AlB2-type UB2: calculated and measured properties

### Shear modulus
| source | value | notes |
|---|---|---|
| r²SCAN | 214 GPa | calculated |
| GGA-PBEsol | 230 GPa | calculated |
| measured | 130 GPa | - |
| measured | 145.5 GPa | polycrystal, resonant ultrasound |

### Lattice constant c
| source | value | notes |
|---|---|---|
| rVV10 | 4.047 Å | calculated |
| r²SCAN+D3 | 4.036 Å | calculated |
| GGA-PBE | 4.012 Å | calculated |
| r²SCAN+rVV10 | 4.044 Å | calculated |
| SCAN | 4.018 Å | calculated |
| r²SCAN | 4.022 Å | calculated |
| LAK | 4.088 Å | calculated |
| HSE | 4.007 Å | calculated |
| B3LYP | 4.092 Å | calculated |
| revPBE | 4.029 Å | calculated |
| PBE0 | 4.007 Å | calculated |
| DFT-LDA | 3.979 Å | calculated |
| GGA-PBEsol | 3.979 Å | calculated |
| vdW-DF-cx | 4.004 Å | calculated |
| measured | 3.988 Å | AlB2 type |
| measured | 3.989 Å | hexagonal, B-rich |
| measured | 3.987 Å | AlB2 type |
| measured | 3.99 Å | AlB2 type |

### Bulk modulus
| source | value | notes |
|---|---|---|
| GGA-PBEsol | 225 GPa | calculated |
| r²SCAN | 205 GPa | calculated |
| measured | 216 GPa | - |

### Density
| source | value | notes |
|---|---|---|
| GGA-PBEsol | 13.4 g/cm³ | calculated |
| GGA-PBE | 13.02 g/cm³ | calculated |
| r²SCAN | 12.9 g/cm³ | calculated |
| measured | 12.7 g/cm³ | 298 K |
| measured | 12710 kg/m³, or 12.71 g/cm³ | - |

### Volume
| source | value | notes |
|---|---|---|
| revPBE | 11.17 Å³/atom | calculated |
| PBE0 | 11.15 Å³/atom | calculated |
| MACE-MPA-0 (a learned potential that was trained on PBE), at its own relaxed structure and not DFT's | 10.94 Å³/atom | calculated |
| PBE+D3 | 10.7 Å³/atom | calculated |
| GGA-PBE | 11.04 Å³/atom | calculated |
| r²SCAN-L | 11.15 Å³/atom | calculated |
| DFT-LDA | 10.53 Å³/atom | calculated |
| vdW-DF3-opt2 | 10.94 Å³/atom | calculated |
| r²SCAN+D3 | 10.98 Å³/atom | calculated |
| HSE | 11.12 Å³/atom | calculated |
| r²SCAN+D4+SOC | 10.92 Å³/atom | calculated |
| PET-OMat-S (machine-learned potential) | 11.01 Å³/atom | calculated |
| r²SCAN | 11.14 Å³/atom | calculated |
| GGA-PBEsol | 10.73 Å³/atom | calculated |
| measured | 11.28 Å³/atom | diffraction |

### Heat capacity at 300 K
| source | value | notes |
|---|---|---|
| r²SCAN, quasi-harmonic to first order, at constant pressure, with the electrons' part, if any | 52.8 J/(K mol UB2) | calculated |
| measured | 55.35 J/(mol K) | heat capacity, 298.15 K, low-temperature calorimetry |
| measured | 13.693 cal/(mol K) | heat capacity, 298 K |